Computed values

Task: estimate the an estimate of Ce³⁺'s light (PBEsol ΔSCF and a learned potential's force constants, scaled to measurement) result for delta-strontium metasilicate.
Answer: estimated energy of Ce³⁺'s 5d-4f emission 3.52 eV

Q: What does an estimate of Ce³⁺'s light (r2SCAN+U ΔSCF and a learned potential's force constants, scaled to measurement) give for Ba2In2O10SSi3 [Pca21, orthorhombic]?
A: The estimated energy of Ce³⁺'s 5d-4f emission is 3.58 eV.

Q: What does an estimate of Ce³⁺'s light (PBEsol ΔSCF and a learned potential's force constants, scaled to measurement) give for CaGe2Li4Mg2N6 [P-1, triclinic]?
A: The estimated energy of Ce³⁺'s 5d-4f emission is 1.89 eV.

Q: What does an estimate of Ce³⁺'s light (r2SCAN+U ΔSCF and a learned potential's force constants, scaled to measurement) give for AlCaFO4Sr2 [Fmmm, orthorhombic]?
A: The estimated energy of Ce³⁺'s 5d-4f emission is 3.15 eV.

Task: estimate the an estimate of Ce³⁺'s light (r2SCAN+U ΔSCF and a learned potential's force constants, scaled to measurement) result for Gd3GaO6 [Cmc21].
Answer: estimated energy of Ce³⁺'s 5d-4f emission 2.54 eV

Task: estimate the an estimate of Ce³⁺'s light (PBEsol ΔSCF and a learned potential's force constants, scaled to measurement) result for Al6CaLi2N8Sr [P42/m, tetragonal].
Answer: estimated energy of Ce³⁺'s 5d-4f emission 2.03 eV

Task: estimate the an estimate of Ce³⁺'s light (r2SCAN+U ΔSCF and a learned potential's force constants, scaled to measurement) result for the barium magnesium oxide BaMgO2 [P3121, trigonal].
Answer: estimated energy of Ce³⁺'s 5d-4f emission 3.15 eV